formula, space group, system, theory, result, experimental value
HfLa4, "R-3m, No. 166", pressurized to 2 GPa, GGA-PBEsol, lowest zone-center optical phonon frequency (negative if imaginary) 28.44 cm-1, -
CdAu, "Pnma, No. 62", -, r²SCAN, lowest zone-center optical phonon frequency (negative if imaginary) 44.45 cm-1, -
LiTeO3F, C2/m, -, HSE06+D3(BJ), lowest zone-center optical phonon frequency (negative if imaginary) 55.14 cm-1, -
Mg4SSe2Te, "Pmm2, No. 25", -, LDA, lowest zone-center optical phonon frequency (negative if imaginary) 46.96 cm-1; direction-averaged optical dielectric constant 4.922; isotropically averaged refractive index n(λ → ∞) 2.219, -
Cu2AgSbTe4, "I-42m, No. 121", pressurized to 4 GPa, r²SCAN, lowest zone-center optical phonon frequency (negative if imaginary) 28.15 cm-1, -
15R-SiC, -, pressurized to 10 GPa, r²SCAN, lowest zone-center optical phonon frequency (negative if imaginary) 171.2 cm-1; direction-averaged optical dielectric constant 6.517; isotropically averaged refractive index n(λ → ∞) 2.553; linear birefringence (e-ray index minus o-ray index) 0.044, "SiC (15-layer polytype, R3m): size of the birefringence = 0.0474 (doped, at 584 nm, interference fringes in a prism); SiC (15R, R3m) at ambient pressure: electronic permittivity = 6.52 (in the basal plane, 300 K), refractive index = 2.69 (at 589.5 nm, along c, 300 K)"
Sn4PbS5, "R-3m, No. 166", -, GGA-PBEsol, lowest zone-center optical phonon frequency (negative if imaginary) 36.55 cm-1, -
Al3GaP2As2, "Amm2, No. 38", -, r²SCAN, lowest zone-center optical phonon frequency (negative if imaginary) 81.69 cm-1; mean phonon thermal conductivity κ_ph at a temperature of 300 K 43.87 W/mK; isotropic average of the lattice thermal conductivity tensor at room temperature in the absence of isotopic disorder 44.62 W/mK, -
Ga4As2BiP, "I-4, No. 82", "(110) biaxial strain, ε = +1.6%", r²SCAN, lowest zone-center optical phonon frequency (negative if imaginary) 67.28 cm-1, -
SnCaNaK, "F-43m, No. 216", -, GGA-PBEsol, lowest zone-center optical phonon frequency (negative if imaginary) 95.03 cm-1, -
AlGaZn, "F-43m, No. 216", -, SevenNet-0 (machine-learned potential), lowest zone-center optical phonon frequency (negative if imaginary) 128.5 cm-1, -
AlFe4VGe2, "R-3m, No. 166", -, PET-OMat-S (machine-learned potential), lowest zone-center optical phonon frequency (negative if imaginary) 157.0 cm-1, -
YLaO3, "Imma, No. 74", -, r²SCAN, lowest zone-center optical phonon frequency (negative if imaginary) -59.45 cm-1; direction-averaged optical dielectric constant 4.250; isotropically averaged refractive index n(λ → ∞) 2.062, -
half-Heusler IrNbGe, "F-43m, No. 216", -, HSE, lowest zone-center optical phonon frequency (negative if imaginary) 206.9 cm-1, -
Ga2CuTa, "P4/mmm, No. 123", -, GGA-PBEsol, lowest zone-center optical phonon frequency (negative if imaginary) 112.0 cm-1; ab-plane electron-phonon resistivity at room temperature 8.944 uOhm cm; ρ_ph(300 K) along c 7.448 uOhm cm; electron-phonon coupling strength λ 0.200; mean free path of electrons at room temperature 19.26 nm, -
Bi2LiLa, "P4/nmm, No. 129", lattice parameters set to LaPdBi2 values, PET-OMat-S (machine-learned potential), lowest zone-center optical phonon frequency (negative if imaginary) 46.16 cm-1, -